formula & symmetry & case & method & remark & result & measured \\
\hline
GdFeNi4 & P6/mmm & (30-31) surface & DFT-r2SCAN & - & surface formation energy 2.00 J/m^2 & - \\
LaCu$_2$Ag$_2$ & I4/mmm, #139 & - & DFT-r2SCAN & - & hyperbolic spectral bandwidth Δ(ħω) 0.00 eV; mean imaginary part of the interband dielectric function from 800 to 2500 nm 51 & - \\
BaNiCuSi & P$\bar{3}$m1, #164 & - & DFT-r2SCAN & - & unsigned quadrupole coupling constant (QCC) of Ni 16.7 MHz; Ni NQR frequency ν$_{NQR}$ (highest line) 8.36 MHz; principal component of the electric field gradient at the copper site 6.97 ×10²¹ V/m²; EFG asymmetry (Cu) 0.00; unsigned quadrupole coupling constant (QCC) of Cu 37.1 MHz; Cu NQR frequency ν$_{NQR}$ (highest line) 18.5 MHz & - \\
yttrium(III) telluride & Immm, #71 & - & HSE06+D3 & - & calculated E$_{gap}$ 0.90 eV & - \\
NbMoPt4 & Pmmm & - & DFT-r2SCAN & - & minimum Pt–Pt interatomic distance 2.71 Å; shortest Mo–Pt bond length 2.78 Å; minimum Nb–Nb interatomic distance 2.78 Å & - \\
BeCd$_3$S$_2$Te$_2$ & R3m, #160 & - & PET-OMat-S (machine-learned potential) & - & V/N 27.6 Å3/atom & - \\
InGaN$_2$ & P$\bar{4}$m2, #115 & under 15 GPa pressure & PBEsol on HSE06 bands+SOC & - & one-third of the trace of the electron mobility tensor at 300 K 2037 cm²/Vs; basal-plane electron mobility at 300 K 2071 cm²/Vs; μ$_e$,∥c (300 K) 1967 cm²/Vs; one-third of the trace of the hole mobility tensor at 300 K 128.1 cm²/Vs; hole mobility in the ab plane at 300 K 132.8 cm²/Vs; c-axis μ$_p$ at 300 K 118.7 cm²/Vs & - \\
GaPuF$_6$ & R$\bar{3}$m, #166 & - & DFT-r2SCAN & - & hull distance 93 meV per atom; cohesive energy per atom 4.87 eV per atom; theoretical density 4.89 g/cm3 & - \\
GeSe on SnS2 & - & - & r²SCAN+rVV10 & unreliable, as it has next to no gap & binding energy between the layers 16.98 meV/Å²; d$_{int}$ 3.273 Å; interface dipole potential step -0.406 eV & - \\
C16 copper dialuminide & - & Ga in dilute solid solution & DFT-r2SCAN & it replaces Al & dissolution enthalpy under solute-saturated conditions 0.39 eV; solute misfit volume 0.7 Å³ per solute atom; strongest solute–vacancy binding energy among neighboring sites 0.09 eV & - \\
2H-tungsten disulfide & - & Mg$_\text{W}$ center, at the defect's most favorable μ limit & r²SCAN+rVV10 with HSE06 band edges & further charges may be stable & formation energy (E$_F$ = E$_g$/2) 3.31 eV & - \\
Ba4Cr2US9 & P321 & (10-10) surface, ending in S over half a plane of S and Ba & r²SCAN+rVV10 & - & surface formation energy 0.91 J/m^2 & - \\
hexagonal Li3P & P63/mmc & electrons & r²SCAN+SOC & - & peak thermoelectric power factor per relaxation time at 300 K 4.7 ×10¹⁰ W/(m K² s); peak thermoelectric power factor per relaxation time at 600 K 13 ×10¹⁰ W/(m K² s); peak thermoelectric power factor per relaxation time at 900 K 23 ×10¹⁰ W/(m K² s) & - \\
antiperovskite Mn$_3$PtN & Pm$\bar{3}$m, #221 & - & DFT-PBEsol & - & ρ (I ∥ a) at 300 K 96 micro-ohm cm; resistivity ρ$_c$ at T = 300 K 280 micro-ohm cm & Mn3PtN (Pm-3m): resistivity = 109 μΩ cm (film, 5 nm, 295 K, DC four-point probe) \\
In$_2$Sn & I4/mmm, #139 & - & DFT-r2SCAN & - & real part of the dielectric function at 633 nm -42; imaginary permittivity ε″ at 633 nm 19 & - \\
Li$_{13}$P$_4$N$_{10}$Cl$_3$ & Fm$\bar{3}$m, #225 & - & DFT-r2SCAN & - & avg. Bader vol. (Li) 3.3 Å³; avg. Bader vol. (P) 3.5 Å³; avg. Bader vol. (N) 17.8 Å³; avg. Bader vol. (Cl) 32.3 Å³ & - \\